Calculated properties

We ran r2SCAN+rVV10 on Y8Sn3SbTe4 (R-3m) and found that its N(EF) with SOC is 0.20 per eV per atom.
When a Mg_Ga center in Sc₃GaO₆ (scandium gallium oxide) (R-3, No. 148) (3b position, fractional coordinates 0, 0, 0.5) is calculated with r2SCAN with HSE06 band edges (remark: further charges may be stable), the trap level Et − Ev (0/1-) is 0.83 eV and the trap depth Ec − Et (0/1-) is 5.43 eV.
When the Pd-Ni-In-Bi compound PdNiIn₂Bi (P3m1, No. 156) is calculated with WC, the density of electronic states g(E) within roughly 0.2 eV on either side of the Fermi level is 0.517 states/eV per atom.
We ran r2SCAN+rVV10 on Rb2NbSBr5 (I4mm) and found that its n-type DOS effective mass is 3.0 m₀, its effective density of states in the conduction band at room temperature is 1.3e+20 cm⁻³, its energy offset of the second conduction band from the first is 0.68 eV, its hole effective mass is 1.5 m₀, its density of states effective mass of holes is 3.9 m₀ and its valence band effective density of states Nv at room temperature is 1.9e+20 cm⁻³.
We ran HSE06 with spin–orbit coupling on CuVO₄ (copper vanadium oxide) (Imma, No. 74) and found that its Seebeck coefficient α at 900 K without doping is 265 μV/K.
We ran DFT (r2SCAN) on Y₂TaRu₅B₂ (yttrium tantalum ruthenium boride) (P4/mbm, No. 127) and found that its Ru–B nearest-neighbor distance is 2.25 angstrom, its Ta–Ru nearest-neighbor distance is 2.70 angstrom and its Y–B nearest-neighbor distance is 2.79 angstrom.
When C₅H₅ClIN (P2₁/m, No. 11) is calculated with HSE06+D3(BJ) (remark: doubtful: it includes the strain energy of another functional's geometry), the formation energy from the elements is -0.1 eV atom⁻¹.
When C₃Si₂ (C2/m, No. 12) (-1% axial strain in the [100] direction) is calculated with GFN1-xTB (tight binding), the conduction-band effective mass is 0.77 m₀.
When AlInMgS₂Se₂ (C2, No. 5) is calculated with optB88-vdW (remark: doubtful: it includes the strain energy of another functional's geometry), the formation energy from the elements is -1.1 eV atom⁻¹.
When electrons in BaCa(CO3)2 (P21/m) is calculated with r2SCAN with spin–orbit coupling, the thermopower at 900 K for a doping level of 1e+18 cm⁻³ is -752 μV/K, the thermopower at 900 K for a doping level of 1e+19 cm⁻³ is -553 μV/K, the thermopower at 900 K for a doping level of 1e+20 cm⁻³ is -356 μV/K and the thermopower at 900 K for a doping level of 1e+21 cm⁻³ is -168 μV/K.
When SrP₆ (strontium phosphide) (Fddd, No. 70) is calculated with PBEsol+D3(BJ), the atomic volume is 19 Å³ per atom.
When a-Al₀.₄₃Si₀.₃₄Y₀.₂₃O₁.₆₇ is calculated with r2SCAN+rVV10 (remark: a learned potential made the glass), the cv (harmonic, 100 K) is 0.226 J/(g K), the cv (harmonic, 150 K) is 0.361 J/(g K), the cv (harmonic, 200 K) is 0.474 J/(g K), the cv (harmonic, 250 K) is 0.566 J/(g K), the cv (harmonic, 300 K) is 0.639 J/(g K) and the cv (harmonic, 400 K) is 0.743 J/(g K).
When the (N_O–F_O) defect complex in rutile O₂Sn (P4₂/mnm, No. 136) is calculated with hybrid DFT (HSE06), the metastable trap level Et − Ev (4+/3+) is 0.45 eV, the metastable trap depth Ec − Et (4+/3+) is 2.39 eV, the metastable trap level Et − Ev (3+/2+) is 0.85 eV and the metastable trap depth Ec − Et (3+/2+) is 1.99 eV.
When the Rh-Sn compound RhSn₂ (Cmce, No. 64) (+1% axial strain in the [100] direction) is calculated with DFT-PBEsol, the atomic volume is 20 Å³ per atom. Experiment gives unstrained RhSn2 (I4/mcm) a volume of 19.37 Å³/atom (diffraction).
When the Y-Ag-Ga compound Y₃Ag₂Ga (P4/mmm, No. 123) is calculated with DFT (r2SCAN), the avg. Bader charge (Y) is 1.55 e, the avg. Bader charge (Ag) is -1.54 e and the avg. Bader charge (Ga) is -1.58 e.
We ran DFT (r2SCAN) on the Hf-Zr-Ag compound HfZr₃Ag₂ (P4mm, No. 99) and found that its R(450 nm) is 61 %, its R(550 nm) is 54 %, its R(633 nm) is 57 % and its R(650 nm) is 57 %.